Simulation summary

1. MgZrWO6 (P4_2nm, No. 102): r²SCAN atomic volume 11.6 Å^3/atom
2. CaBiFeO5 (P2_1/c, No. 14): r²SCAN+U atomic volume 15.3 Å^3/atom
3. LiLu2RuO6 (P2_1/c, No. 14): GGA-PBEsol atomic volume 10.7 Å^3/atom
4. GaAl5P6 (C222, No. 21): r²SCAN atomic volume 20.4 Å^3/atom
5. NaBaAs (P6_3/mmc, No. 194): GGA-PBEsol atomic volume 29.9 Å^3/atom
6. CaIn2I4 (C2/m, No. 12): LDA atomic volume 36.2 Å^3/atom
7. SnWO5 (Cm, No. 8): PET-OMat-S (machine-learned potential) (remark: doubtful) atomic volume 14.6 Å^3/atom
8. SrZn2GaGe (I4mm, No. 107): LDA atomic volume 18.7 Å^3/atom
9. Cr8Ru (I4/mmm, No. 139), -3% (001) biaxial strain: r²SCAN atomic volume 11.1 Å^3/atom
10. ZrTiFe2Ir2Ga2 (P-4m2, No. 115), 100% unlike-species pairs, P-4m2 ordering: r²SCAN atomic volume 14.0 Å^3/atom
11. Ti2SnPtS8 (P2/m, No. 10), -0.5% (001) biaxial strain: GFN1-xTB (tight binding) (remark: doubtful: it relaxed to a cell whose proportions differ from the given one's by over 8%) atomic volume 16.5 Å^3/atom
12. MgHf2Au3 (P4/mmm, No. 123), P = 7.5 GPa: GGA-PBEsol atomic volume 17.3 Å^3/atom
13. Sr8BaLaZn2 (I4/mmm, No. 139): GGA-PBEsol atomic volume 41.8 Å^3/atom
14. MgGa2O4 (magnesium gallium oxide) (R3m, No. 160): HSE06 atomic volume 10.3 Å^3/atom
15. YRu4Ge6 (I-42m): r²SCAN atomic volume 17.4 Å^3/atom
16. Fe6CoPd (R-3m): r²SCAN atomic volume 12.2 Å^3/atom
17. NaBaV2O5 (P4/mmm, No. 123): r²SCAN atomic volume 12.2 Å^3/atom
18. YCdIn2 (C2/m, No. 12): GGA-PBEsol atomic volume 23.1 Å^3/atom
19. HfTe2 (hafnium(IV) telluride) (P-3m1, No. 164): vdW-DF-cx atomic volume 29.0 Å^3/atom
20. CaCuAs (P4/nmm, No. 129): PET-MAD-S 1.6 (machine-learned potential) atomic volume 19.4 Å^3/atom
21. NbSeF2 (Cmmm): r²SCAN atomic volume 15.5 Å^3/atom
22. La4Ir2Ag5 (P2/m, No. 10): r²SCAN atomic volume 24.8 Å^3/atom
23. Mg2HgZn2O5 (R3m): GGA-PBEsol atomic volume 12.7 Å^3/atom
24. Ti6ZnGa (Pm-3): rVV10 atomic volume 16.3 Å^3/atom
25. Ca3Cu2Be2P4 (P-3m1, No. 164): GGA-PBEsol atomic volume 17.2 Å^3/atom
26. hexagonal iron monogermanide (P6/mmm, No. 191): r²SCAN atomic volume 14.7 Å^3/atom; vs observed: FeGe (P213): volume = 12.89 Å³/atom (diffraction)
27. ZrCu3 (P6_3/mmc, No. 194): EAM (force field) (remark: doubtful: it relaxed to a cell whose proportions differ from the given one's by over 8%) atomic volume 13.6 Å^3/atom
28. Sc4Ni6SiGe (P-3m1, No. 164), uniaxially strained by +1.6% along [11-20]: MACE-MPA-0 (machine-learned potential) atomic volume 14.2 Å^3/atom
29. Ca3Mg2Cu7 (R-3m): r²SCAN atomic volume 17.6 Å^3/atom
30. Ba2Sr2Ti2Se7S (P1): GGA-PBEsol atomic volume 28.6 Å^3/atom
31. Ba2Au5SbAs2 (P-4m2, No. 115): PET-OMat-S (machine-learned potential) atomic volume 26.0 Å^3/atom
32. NbBr5 (niobium(V) bromide) (P-1, No. 2): r²SCAN atomic volume 33.4 Å^3/atom; vs observed: volume = 30.28 Å³/atom (215 K, diffraction)